First-principles data

HSE06 gives lithium calcium copper oxide (LiCa3Cu12O16) (Fm-3, cubic) a heat of formation of -1.13 eV/atom.
r²SCAN+U predicts that strontium manganese palladium oxide (Sr4MnPdO8) (Cmmm, orthorhombic) has a magnetization of 0.20 T and a spin polarisation P(EF) of -51 %.
r²SCAN + spin-orbit coupling predicts that calcium nickel oxide (CaNiO3) (P6_3mc, hexagonal) has a r2SCAN band gap with spin-orbit coupling of 1.68 eV.
r²SCAN gives AuInGa intermetallic (F-43m, cubic) a Re εr at 633 nm wavelength of -0.12 and an imaginary part of the relative permittivity at 633 nm of 31.
r²SCAN gives La2RhPdZn (P21/m) an electric field gradient (EFG) Vzz at rhodium nuclei of -16.8 ×10²¹ V/m², an asymmetry parameter η of the Rh EFG tensor of 0.48, an electric field gradient (EFG) Vzz at palladium nuclei of -8.97 ×10²¹ V/m², an asymmetry parameter η of the Pd EFG tensor of 0.87, a modulus of the palladium nuclear quadrupole coupling e²Qq/h of 143 MHz and a frequency of the uppermost Pd NQR line of 38.7 MHz.
r²SCAN + spin-orbit coupling gives ZnV2Te4 (I41/amd) a magnetocrystalline anisotropy K of -2.20 MJ/m³, an anisotropy energy E_ani of -1.3 meV per magnetic atom and a spin magnetization of 0.26 T.
r²SCAN gives a (211)-oriented surface of L12 Pt3In a surface formation energy of 1.65 J m⁻².
r²SCAN+rVV10 gives magnesium indium tin arsenide (MgIn2SnAs4) (I-42m, tetragonal) a lattice thermal conductivity along the a axis at 300 K from the Boltzmann transport equation with r2SCAN of 12.66 W m⁻¹ K⁻¹, a lattice thermal cond. κ_latt ∥ b (T = 300 K, r2SCAN, Boltzmann eq.) of 12.66 W m⁻¹ K⁻¹, a lattice thermal conductivity κL in the c direction at 300 K from the phonon BTE with the r2SCAN functional of 12.52 W m⁻¹ K⁻¹, a phonon mean free path at 50% cumulative lattice thermal conductivity at 300 K (BTE, r2SCAN) of 275.3 nm, an isotope-pure κph at T = 300 K, averaged over directions (BTE, r2SCAN) of 12.71 W m⁻¹ K⁻¹ and a 4ph share of heat-carrying phonon scattering at T = 300 K in vdW-corrected r2SCAN of 14 %.
r²SCAN gives nickel gold selenide (Ni2AuSe3) (P-3m1, trigonal) a (ρλ)_max (worst transport axis) of 57.7 ×10⁻¹⁶ Ω m².
HSEsol predicts that Zn3Al2Te6 (C2) has a computed band-gap energy of 2.26 eV.
PET-MAD-S 1.6 (machine-learned potential) gives Sc_Te in tellurium(IV) oxide (C2/c, monoclinic) (1 out of 8) (remark: doubtful: it includes the strain energy of another functional's geometry) a substitution energy E_sub of -5.25 eV.
GAM gives nickel cyanamide (R-3m, rhombohedral) (-3% (0001) biaxial strain) a maximum atom-resolved spin moment of 1.260 Bohr magnetons, an E(ε) − E(0) of 10.71 meV atom⁻¹ and a mean in-plane stress σ∥ (positive = tensile) of -5.274 GPa.
r²SCAN with HSE06 band edges predicts that H_i in strontium bismuth vanadium oxide (Sr2BiV3O11) (P-1, triclinic) has a ZPL for capture of a valence-band hole (initial charge state 0) of 2.81 eV, a reorganisation energy λ for hole capture by a centre of charge 0 of 1.09 eV, a ⟨ħω⟩ (h⁺ capture, initial q = 0) of 83 meV, a lower-bound Huang-Rhys factor for capture of a hole by the defect with charge 0 of 13.1, a classical barrier for nonradiative hole capture in charge state 0 of 0.68 eV and a peak emission energy Eem for hole capture at charge 0 (if radiative) of 1.72 eV.
r²SCAN gives Ca3Rh2Zn3 (Pnma) an ωp of 2.72 eV, a r.m.s. Fermi speed of 3.55 ×10⁵ m/s, a resistivity–mean free path product (ρλ) of 25.6 ×10⁻¹⁶ Ω m², a smallest intraband plasma frequency of 2.27 eV, a largest intraband plasma frequency of 2.99 eV and a product of bulk resistivity and mean free path (ρ0λ) along the optimal axis of 22.5 ×10⁻¹⁶ Ω m².
r²SCAN gives a (001)-oriented surface of RbK5Si6B18 (Cm, monoclinic) (remark: may be polar) a surface formation energy of 0.82 J m⁻².
SevenNet-l3i5 (machine-learned potential) predicts that cubic LaAlO3 (Pm-3m) has an average volume per atom of 11.1 Å³/atom. In the lab, it shows a volume of 11.08 Å³/atom (diffraction).